GGA-PBEsol gives cubic SrCaAgAs [F-43m, no. 216] (lattice parameters set to SrCaAgSb values) (remark: doubtful: the gap is so narrow that the bands may be crossed or inverted) a calculated minimum vertical band gap of 0.143 eV.

HSE gives Na2CsNbO4 [I-42m] (-3% biaxial strain in the (001) plane, other dimensions held) a calculated minimum vertical band gap of 5.561 eV, a ΔE vs. the undeformed cell of 12.29 meV atom⁻¹ and a mean biaxial stress (tension positive) of -3.918 GPa.

DD-r²SCANH gives orthorhombic IrAlS [Pmn21, no. 31] a calculated minimum vertical band gap of 1.427 eV.

Experiment gives Hf2SSe3 (alloy, P-3m1) a band gap of 1.35 eV (300 K, optical absorption edge). HSE06+D3(BJ) predicts that monoclinic Hf2SSe3 [Pm, no. 6] has a calculated minimum vertical band gap of 1.441 eV.

DD-RSH-CAM gives monoclinic KLaTi2O6 [C2/m, no. 12] a calculated minimum vertical band gap of 7.054 eV.

HSE gives trigonal RbPtO6Cl [P312, no. 149] a calculated minimum vertical band gap of 3.580 eV.

GGA-PBEsol predicts that double perovskite strontium aluminum tantalate [Fm-3m, no. 225] ((110) biaxial strain, ε = +2%) has a calculated minimum vertical band gap of 3.457 eV.

As measured, KCu3S2 (C2/m) has a band gap of 1.46 eV (powder, UV-vis absorption). HSE predicts that trigonal KCu3S2 [P-3m1, no. 164] has a calculated minimum vertical band gap of 2.668 eV.

As measured, YVO4 (I41/amd) has a band gap of 3.8 eV (zircon, single crystal, optical absorption and reflectance). HSE gives tetragonal yttrium orthovanadate [I41/amd, no. 141] a calculated minimum vertical band gap of 4.491 eV.

HSE predicts that Pb3STe2 [Immm] (-1.5% biaxial strain in the (010) plane) has a calculated minimum vertical band gap of 0.876 eV, a ΔE vs. the undeformed cell of 6.208 meV atom⁻¹ and a mean biaxial stress (tension positive) of -2.139 GPa.

r²SCAN gives rhombohedral CsYO2 [R-3m, no. 166] a calculated minimum vertical band gap of 3.214 eV.

GW (G₀W₀@r²SCAN) gives Bi3GaS3Te3 [Pm] a calculated minimum vertical band gap of 1.244 eV and a median energy of optical excitations of 3.568 eV.

sX-LDA gives Cs2PtC6N6 [P-31m] a calculated minimum vertical band gap of 6.896 eV.

r²SCAN+rVV10 gives Hf3Zr2SSe9 [P3m1] a calculated minimum vertical band gap of 1.374 eV.

HSE predicts that InGa3As3P [R3m] has a calculated minimum vertical band gap of 1.228 eV.

r²SCAN+D3(BJ) gives triclinic KAgZnSeS [P-1, no. 2] (lattice parameters set to KAgCdSeS values) a calculated minimum vertical band gap of 2.664 eV.

HSE gives monoclinic Cd2Sn3O8 [C2/m, no. 12] (under 3 GPa) a calculated minimum vertical band gap of 3.061 eV.

When CrSi2 (P6222) at ambient pressure is measured, the smallest direct gap is 0.67 eV (optical absorption). HSE predicts that C40 CrSi2 [P6222] (at 10 GPa) has a calculated minimum vertical band gap of 1.519 eV.

LDA gives monoclinic Al2SSeTe [Cm, no. 8] a calculated minimum vertical band gap of 1.203 eV.

HSE12 predicts that InGa4P2As3 [R3m] has a calculated minimum vertical band gap of 1.689 eV.

Experimentally, unstrained ZnS (zincblende, F-43m) has a band gap of 3.66 eV (300 K, direct). HSE predicts that 10H-zinc sulfide (applied [11-20]–[1-100] shear of +2.25%) has a calculated minimum vertical band gap of 3.359 eV.

DD-r²SCANH predicts that monoclinic SrH2SnO2BrCl [Cm, no. 8] has a calculated minimum vertical band gap of 4.888 eV.

HISS predicts that tetragonal Fr2AgSbBr2Cl4 [I4/mmm, no. 139] has a calculated minimum vertical band gap of 3.452 eV.

HSE gives hexagonal LiBaAs [P63/mmc, no. 194] a calculated minimum vertical band gap of 1.570 eV.

r²SCAN0 gives monoclinic NaGaCr2O8 [C2/m, no. 12] ((100) biaxial strain, ε = +3.6%) a calculated minimum vertical band gap of 4.564 eV.

HSE12s predicts that a sheet of CdGeBr4 [C2/m] (1 layer) has a calculated minimum vertical band gap of 3.940 eV.

r²SCAN+D3(BJ) gives SbSeI [P63mc] a calculated minimum vertical band gap of 1.448 eV.

HSE gives GaAl2P3 [Imm2] a calculated minimum vertical band gap of 2.632 eV.

GGA-PBEsol gives monoclinic KAlTe2 [C2/c, no. 15] a calculated minimum vertical band gap of 2.247 eV.

HSE gives NaCdIrH6 [F-43m] (at 5 GPa) a calculated minimum vertical band gap of 5.203 eV.

HSE gives monoclinic BaSrBi2O2Se3 [Cm, no. 8] a calculated minimum vertical band gap of 1.870 eV.

r²SCAN+rVV10 gives monoclinic ZrHfSe4 [C2/m, no. 12] a calculated minimum vertical band gap of 0.672 eV.